Computed values

We ran r²SCAN+rVV10 on MgF2·2H2O (space group C2/m) and found that its mean Bader charge (Mg) is 1.79 e, its mean Bader charge (O) is -1.31 e, its mean Bader charge (H) is 0.65 e and its mean Bader charge (F) is -0.88 e.
When ReB2 (P63/mmc) is measured, the C33 is 1023 GPa (hexagonal ReB2 type, 295 K, resonant ultrasound spectroscopy), the C44 is 269 GPa (hexagonal ReB2 type, 295 K, resonant ultrasound spectroscopy) and the C66 is 241 GPa (hexagonal ReB2 type, 295 K, resonant ultrasound spectroscopy). When hexagonal rhenium diboride is calculated with r²SCAN+D3, the elastic constant C33 is 1098 GPa, the elastic constant C44 is 285 GPa and the elastic constant C66 is 262 GPa.
We ran DFT (r2SCAN) on Bi2RuO5 (space group P21/c) and found that its bulk modulus is 75 GPa.
When Ta3AgAu (space group I4mm) is calculated with r²SCAN+SOC, the volume is 17 Å³ per atom.
We ran DFT-PBEsol on Pd3InCu2 (space group P-3m1) and found that its lowest optical phonon at the zone centre (negative if imaginary) is 58.35 cm⁻¹, its resistivity from phonons at 300 K (in the basal plane) is 7.408 μΩ cm, its resistivity from phonons at 300 K (along c) is 6.795 μΩ cm, its electron-phonon coupling constant λ is 0.216 and its electrons' mean free path at 300 K is 16.19 nm.
When platinic oxide (space group P63mc) is calculated with r²SCAN+rVV10, the nearest neighbours (Pt–O) is 2.03 Å.
We ran DFT (r2SCAN) on ReSi18N30H11 (space group P1) and found that its bulk modulus is 101 GPa.
When Ba2Mg3H10 (space group C2/m) is calculated with DFT (r2SCAN), the rms displacement at 298 K (Ba, a) is 0.101 Å, the rms displacement at 298 K (Ba, b) is 0.101 Å, the rms displacement at 298 K (Ba, c) is 0.102 Å, the rms displacement at 298 K (Mg, a) is 0.097 Å, the rms displacement at 298 K (Mg, b) is 0.092 Å and the rms displacement at 298 K (Mg, c) is 0.110 Å.